DFT results

GdLuO3 [C2, No. 5]
functional: r2SCAN meta-GGA
bulk modulus B_0: 153 GPa

ThGeSe [I4/mmm, No. 139]
functional: r2SCAN meta-GGA
bulk modulus B_0: 94 GPa

Sr6Ni [Cmcm, No. 63]
functional: DFT (PBEsol)
bulk modulus B_0: 15 GPa

Pd5Bi2Sb2 [C2/m, No. 12]
functional: r2SCAN meta-GGA
bulk modulus B_0: 83 GPa

Ba3HfZr2Sb6 [C2/m, No. 12]
functional: r2SCAN meta-GGA
bulk modulus B_0: 53 GPa

β-brass (CuZn) [Pm-3m]
functional: r²SCAN+D4
bulk modulus B_0: 142 GPa
experiment: bulk modulus 116.2 GPa (from measured elastic constants)

Ti2PdCu2Zn2 [R-3m]
functional: PET-OMat-S (machine-learned potential)
bulk modulus B_0: 123 GPa

Zr4NiPd [I422]
functional: MACE-MPA-0 (machine-learned potential)
bulk modulus B_0: 116 GPa